DFT-HSE06 run on NaCu3Se2 [P2/c] finished: computed E_gap = 1.2 eV
RPBE run on TiNbCN [R3m] finished: computed E_gap = 0.0 eV
DFT-r2SCAN run on Sr3Sc3(BO3)5 [R3, No. 146] finished: computed E_gap = 4.5 eV
DFT-PBE run on KMnSe2 [C2/c, No. 15] finished: computed E_gap = 0.1 eV
PW91 run on cubic perovskite lanthanum aluminate finished: computed E_gap = 3.5 eV; vs lab value: LaAlO3 (R-3c): band gap 5.6 eV (single crystal, optical measurement)
rSCAN run on CaCd2P2 [P-3m1, No. 164], ε_biax = +1.2% in the (0001) plane finished: computed E_gap = 1.1 eV; vs lab value: unstrained CaCd2P2 (P-3m1): band gap 1.58 eV (powder, photoluminescence)
DFT-PBE run on Mg4PtAu [I4/mcm] finished: computed E_gap = 0.0 eV
DFT (LDA) run on WMoIrPt [Pmm2, No. 25], keeping the WMoIrCu lattice finished: computed E_gap = 0.0 eV
r²SCAN+rVV10 run on K2Ag2BH4 [R3m, No. 160] finished: computed E_gap = 0.0 eV
DFT-r2SCAN run on rock-salt lanthanum monosulfide [Fm-3m, No. 225], under 2 GPa finished: computed E_gap = 0.0 eV; vs lab value: LaS (Fm-3m) at ambient pressure: band gap 0 eV (a metal, no gap)
DFT-HSE06 run on antifluorite rubidium sulfide [Fm-3m, No. 225] finished: computed E_gap = 2.9 eV
DFT-HSE06 run on wolframite-type gallium niobate finished: computed E_gap = 4.7 eV
DFT-PBE run on Th7B2C3 [Pm, No. 6] finished: computed E_gap = 0.0 eV
GW (G0W0 from PBE) run on rutile SnO2 [P42/mnm], at 8 GPa finished: computed E_gap = 2.8 eV; vs lab value: SnO2 (rutile, P42/mnm) at ambient pressure: band gap 3.6 eV (single crystal)
HSEsol run on In2GaN2Sb [Imm2, No. 44] finished: computed E_gap = 0.0 eV
PBEsol+SOC run on InAl2P3 [Imm2, No. 44], keeping the GaAl2P3 lattice finished: computed E_gap = 1.3 eV